Computed values

| Formula | Space group | Case | observed | Theory | Remark | Result |
|---|---|---|---|---|---|---|
| YP6 | Pm-3m, #221 | - | - | DFT-PBEsol | without LO-TO splitting | ω_max(Γ) 495 cm⁻¹ |
| Sc3Rh2PtSn3 | P-62m | - | - | DFT-r2SCAN | - | density ρ 8.66 g/cm³; cohesive energy Ec 5.21 eV/atom; DOS at EF 0.319 per eV per atom |
| B19 MoPt | - | - | - | DFT-PBE | - | electronic density of states near the Fermi level (within about 0.2 eV) 0.776 states/eV per atom; average band velocity magnitude at EF 3.572 10⁵ m/s |
| SmLu2Pd2(10-11) | R-3, #148 | - | - | RPBE | on (10−11), nearest to Sm | RPBE activation energy for H2 dissociation from the gas phase 0.10 eV; RPBE energy of the H2 dissociation transition state relative to the gas-phase molecule and clean surface 0.10 eV |
| KFe4AsTe3 | Amm2, #38 | - | - | r²SCAN+rVV10 | - | largest atomic magnetic moment 3.04 μB; saturation magnetic polarisation Js 0.00 T; energy gain of the FM state over the most stable alternative spin configuration -182 meV per magnetic atom |
| Ba2HfMoO6 | P4/mmm, #123 | - | - | r²SCAN+U | - | density ρ 7.60 g/cm³ |
| RbLuTa2O7 | I-4m2, #119 | - | - | DFT-HSE06 | - | calculated E_gap 3.66 eV |
| Na3PO4 | Pnma, #62 | - | Na3PO4 (P-421c): cohesive energy 3550.7 kJ/mol (enthalpy of atomisation at 298 K) | DFT-r2SCAN | - | density ρ 2.48 g/cm³; formation energy ΔEcp relative to the most competing phases 15 meV atom⁻¹; cohesive energy Ec 4.60 eV/atom |
| NiTe2 | Pa-3, #205 | - | NiTe2 (P-3m1): volume 22.94 Å³/atom (diffraction) | DFT-r2SCAN | - | V/N 22.6 Å³/atom |
| MgCdTe2 | P-4m2, #115 | - | - | DFT-PBEsol | doubtful | directionally averaged linear coefficient of thermal expansion (CTE) at room temperature 4.178 10⁻⁶/K |
| Ge11Si | P3m1, #156 | - | - | DFT-PBE | - | calculated E_gap 0.00 eV |
| Cs2TlF5 | Cmcm, #63 | - | - | DFT-r2SCAN | - | density ρ 4.75 g/cm³; cohesive energy Ec 3.53 eV/atom |
| ScAl | Fd-3m, #227 | - | - | DFT-PBE | - | total magnetic moment per atom 0.00 μB per atom |
| CdHgSeTe | P3m1, #156 | - | - | rSCAN | - | V/N 32.5 Å³/atom |
| BaCuO2 | P4/mmm | - | - | DFT-r2SCAN | - | density ρ 6.41 g/cm³; formation energy ΔEcp relative to the most competing phases 66 meV atom⁻¹; cohesive energy Ec 4.70 eV/atom; DOS at EF 0.09 per eV per atom |
| L21 Co2ZrSn | - | - | density 8.99 g/cm³ (AlCu2Mn type, X-ray density) | DFT-PBE | - | density ρ 8.75 g/cm³; formation energy ΔEcp relative to the most competing phases 1 meV atom⁻¹; cohesive energy Ec 5.24 eV/atom; DOS at EF 0.22 per eV per atom |
| ScMg | Pm-3m, #221 | cell parameters taken from ScAg | - | DFT-PBEsol | - | resistivity ρ at 300 K 27.8 μΩ-cm |
| Hg2Ni2OF6 | Fd-3m, #227 | - | - | r²SCAN+U+rVV10 | - | largest atomic magnetic moment 1.74 μB; saturation magnetic polarisation Js 0.00 T; energy gain of the FM state over the most stable alternative spin configuration -15 meV per magnetic atom |
| CoMn2O5(OH) | Pmn21, #31 | - | - | r²SCAN+U | - | density ρ 5.30 g/cm³; formation energy ΔEcp relative to the most competing phases 46 meV atom⁻¹ |
| CsLiPtSe3 | P21/m, #11 | gap: HSE06, wavelength: 589, thickness: 500 | - | PBE with spin-orbit coupling, by independent particles and with the shift to HSE06's gap, at long wavelengths | - | long-wavelength refractive index (IPA + SOC) 2.99; long-wavelength birefringence in the independent-particle approximation with spin-orbit coupling 0.576 |
| LiMgAs | F-43m, #216 | under an applied pressure of 10 GPa | - | HSE03 | - | calculated E_gap 1.65 eV |
| alpha-ZrSi | Pnma, #62 | - | formation enthalpy -37 kcal/mol (FeB type, 298 K) | the RPA on formation and cohesion (on PBEsol's orbitals) | from hcp Zr | RPA formation energy -0.95 eV/atom |
| Sr2HgN2 | I4/mmm, #139 | - | - | DFT-PBEsol | - | C33 194.4 GPa; C44 25.26 GPa; VRH Poisson's ratio 0.265; longitudinal sound speed in the polycrystalline material 4.221 km s⁻¹; shear sound speed (polycrystalline) 2.386 km s⁻¹; Debye temperature (elastic) 292.4 K |
| KGa2AlF6 | Fm-3m | - | - | DFT-r2SCAN | - | total magnetic moment per atom 0.00 μB per atom |
| LaIrGe | Pnma, #62 | non-spin-polarized | - | DFT-r2SCAN | - | density ρ 10.93 g/cm³; cohesive energy Ec 5.87 eV/atom; DOS at EF 0.201 per eV per atom |
| TaPdGa | F-43m, #216 | - | - | DFT-r2SCAN | - | density ρ 11.09 g/cm³; formation energy ΔEcp relative to the most competing phases 203 meV atom⁻¹; cohesive energy Ec 5.25 eV/atom |
| CsAgCl2 | P4/nmm | - | - | DFT-r2SCAN | - | density ρ 4.08 g/cm³ |
| MnFeVTe3 | R3m, #160 | transition: Néel | - | r²SCAN linear response, Monte Carlo | - | Néel point calculated by the linear-response method 148 K |
| KHgAs | P4/nmm | - | - | DFT-r2SCAN | - | total magnetic moment per atom 0.00 μB per atom |
| CoOsIr | P3m1, #156 | - | - | DFT-PBEsol | - | density ρ 18.85 g/cm³; DOS at EF 0.95 per eV per atom |
| HgCdGeS4 | I-4, #82 | - | - | r²SCAN+rVV10 | - | formation energy per atom -0.46 eV/atom |
| VNbCS | R3m, #160 | - | - | MACE-MPA-0 (machine-learned potential) | - | softest optical mode frequency at q = 0 (negative if unstable) 118.3 cm⁻¹ |